## ordered Sr0.4Ca0.6GaSi [P-6m2]
DFT-r2SCAN results
DOS at the Fermi level: 0.40 per eV per atom

## ordered YZn2Ga0.5Al1.5 [P-4m2]
DFT-r2SCAN results
number of 4d electrons per yttrium atom in filled states: 2.4
centroid of the occupied Y 4d PDOS (EF = 0): -2.21 eV
number of 3d electrons per zinc atom in filled states: 9.9
centroid of the occupied Zn 3d PDOS (EF = 0): -7.81 eV
number of 4s electrons per gallium atom in filled states: 1.2
centroid of the occupied Ga 4s PDOS (EF = 0): -6.91 eV

## Ba4LaMn3O12 [R-3m]
r2SCAN+U results
phonon band center: 287 cm⁻¹
TD derived from the average phonon frequency: 551 K
widest gap in the phonon density of states: 101 cm⁻¹
zero-point energy: 53.4 meV per atom
isochoric specific heat capacity (298 K): 0.394 J g⁻¹ K⁻¹

## RuRb2F8 [C2/m]
r2SCAN shifted to the HSE06 gap results
refractive index n along [010] at λ = 589 nm: 1.49

## skutterudite Sn3Ir2Te3 [R-3]
r2SCAN+rVV10 and r2SCAN results
⟨ħω_LO⟩: 20 meV

## P21/c Bi2O3(010) with a P-3m1 MgI2(0001) overlayer, coincidence cell 2
r2SCAN+rVV10 with HSE06 band edges results
valence band lineup (MgI2 measured from Bi2O3): -0.971 eV
conduction band lineup (MgI2 measured from Bi2O3): 0.107 eV

## Ba3N [P63/mcm], (11-20) face, Ba termination above 2 Ba
r2SCAN+rVV10 results
workfunction: 2.47 eV

## Li2MoO6Te [P21/c]
RPBE results
volume per atom: 13.6 Å3/atom
observed: volume = 12.17 Å³/atom (293 K, diffraction)